First-principles data

When AlCu (P-6m2) is calculated with r²SCAN, the ab-plane ρ × λ is 14.28 10⁻¹⁶ Ω m² and the ρλ product along [001] is 12.69 10⁻¹⁶ Ω m².

When AgBiF4 (P4/mmm) is calculated with r²SCAN, the magnetization M is 0.00 μB/atom.

We ran r²SCAN on MgZnO2 (R-3m) and found that its mass per unit volume is 5.31 g cm⁻³ and its cohesive energy is 4.47 eV atom⁻¹.

When Na2 Nb1 O6 Ta1 (R3) is calculated with r²SCAN, the mean atomic volume is 12.8 Å^3/atom.

When B4 Co4 Tb1 (P4_2/nmc) is calculated with GGA-PBE (remark: 4f levels left out), the calculated band-gap energy is 0.00 eV.

When HfNi2Si2 (I4/mmm) is calculated with GGA-PBEsol, the DOS near E_F (about ±0.2 eV) is 0.514 states/eV per atom.

When Be2BO2N (P3m1) is calculated with GGA-PBE, the mass per unit volume is 3.14 g cm⁻³, the energy relative to the most stable decomposition products is 102 meV per atom and the cohesive energy is 6.35 eV atom⁻¹.

We ran HSE06 on SbSeBr (Pnma) and found that its calculated band-gap energy is 2.06 eV. As measured, SbSeBr (Pnma) has a band gap of 1.84 eV (SbSI type).

We ran r2SCAN+rVV10 on CaHfO2(OH)2 (Fdd2) and found that its compression modulus is 131 GPa.

We ran r2SCAN+rVV10 on Cd2 Fe2 Mn5 S10 (P1) and found that its mass per unit volume is 3.75 g cm⁻³ and its cohesive energy is 4.04 eV atom⁻¹.

We ran PET-MAD-S 1.6+D3(BJ) (machine-learned potential) on S4 Sn1 Zr1 (P2/m) (pressure: 1 GPa) and found that its mean atomic volume is 22.3 Å^3/atom.

We ran HSE06 on an atomically thin sheet of chromium sulfide bromide (CrSBr) (Pmmn) (number of layers: 1) and found that its E_vac − E_CBM is 5.07 eV.

When tetragonal potassium chromium trifluoride is calculated with HSE06, the calculated minimum vertical gap between the valence and conduction bands is 3.49 eV.

When CaTeO3 (Pnma) is calculated with r²SCAN, the heavier-carrier mean m* is 1.52 m₀ and the ratio of the larger to the smaller of the average electron and hole effective masses is 1.06.

We ran GFN1-xTB (tight binding) on Al1 B7 N8 (Imm2) (remark: doubtful: it relaxed to a cell whose proportions differ from the given one's by over 8%) and found that its calculated min. direct gap is 1.100 eV.

We ran LDA on germanium carbide (GeC) (R-3m) (uniaxially strained by +2% along [1-100]) (remark: doubtful) and found that its electron effective mass is 0.29 m₀.

We ran r²SCAN on Ir3 Sc2 Si5 (Ibam) and found that its mass per unit volume is 8.52 g cm⁻³, its energy relative to the most stable decomposition products is 20 meV per atom, its cohesive energy is 6.21 eV atom⁻¹ and its N(E_F) is 0.34 per eV per atom.

When Ag1 Nb2 Se4 (P3m1) is calculated with vdW-DF-cx, the mass per unit volume is 6.95 g cm⁻³, the energy relative to the most stable decomposition products is 44 meV per atom and the N(E_F) is 0.52 per eV per atom.

We ran GGA-PBEsol on Ag1 Ge1 Li1 (P6_3/mmc) and found that its electron-phonon resistivity at 300 K is 21.4 μΩ·cm.

When half-Heusler YNiBi (F-43m) is calculated with PBEsol0, the calculated band-gap energy is 0.99 eV.

When Au1 Nb6 Tc1 (Pm-3) is calculated with r²SCAN, the mass per unit volume is 10.13 g cm⁻³, the cohesive energy is 6.20 eV atom⁻¹ and the N(E_F) is 0.84 per eV per atom.

When purple gold (AuAl2) is calculated with PBE+D3, the DOS near E_F (about ±0.2 eV) is 0.301 states/eV per atom and the mean Fermi speed is 10.91 10⁵ m/s.

We ran GGA-PBEsol on cubic zinc selenide ((001)-plane biaxial strain: -1.6%) and found that its calculated band-gap energy is 1.24 eV. Measurements on unstrained ZnSe (zincblende, F-43m) find a band gap of 2.7 eV (298 K).

When In1 Na1 Se2 (R-3m) is calculated with PBEsol on HSE06 bands+SOC, the hole mobility perpendicular to the c axis at 300 K is 14.93 cm²/(V s), the μ_h (∥ c, 300 K) is 2.358 cm²/(V s), the mean mobility of holes parallel to the strained plane at 300 K is 14.93 cm²/(V s) and the out-of-plane hole mobility at 300 K (normal to the strain plane) is 2.358 cm²/(V s).

We ran HSE06+D3 on silicon disulfide (SiS2) (R3) and found that its mean atomic volume is 23.1 Å^3/atom. Experimentally, SiS2 (I-42d) has a volume of 21.34 Å³/atom (diffraction).

When Co2 Cs2 O5 (R-3m) (j: 1.25, double counting: fixed, kelvin: 600) is calculated with PBEsol+DMFT at 600 K with J = 1.25 eV and a fixed double counting, the magnetic-ion character at the poorer band edge in DMFT, set to 0 if gapless or if a wide band determines the gap is 0.0 %.

When a (110)-oriented surface of Ta1 Ti1 (Pm-3m) (thickness t = 11.6 Å) is calculated with GGA-PBE, the average nearest-neighbor distance ⟨d_NN⟩ is 2.738 Å, the vertical distance between the film's topmost and bottommost nuclei is 9.209 Å and the minimum atomic pair distance r_min is 2.691 Å.

When PtZn (P4/mmm) (on the lattice of NiZn) is calculated with GGA-PBEsol, the ab-plane ρ × λ is 11.62 10⁻¹⁶ Ω m² and the ρλ product along [001] is 6.557 10⁻¹⁶ Ω m².

When lithium calcium germanate (Li2CaGeO4) (I-42m) ((001)-plane biaxial strain: +1.5%) is calculated with GGA-PBEsol, the mean atomic volume is 10.9 Å^3/atom. In the lab, unstrained Li2CaGeO4 (I-42m) shows a volume of 10.89 Å³/atom (diffraction).

When a neutral tin monovacancy (V_Sn) in Si5 Sn1 (P3m1) (Sn-rich environment, 24 atoms per supercell) is calculated with LDA (remark: doubtful: it includes the strain energy of another functional's geometry), the E_f is 2.53 eV.

When NaGdRe4O16·4H2O (P-4n2) is calculated with r2SCAN+rVV10 (remark: the magnetic order is undecided), the magnetization M is 0.21 μB/atom.

We ran r2SCAN+SOC on antifluorite lithium selenide (pressure: 6 GPa) and found that its electron effective mass is 0.35 m₀.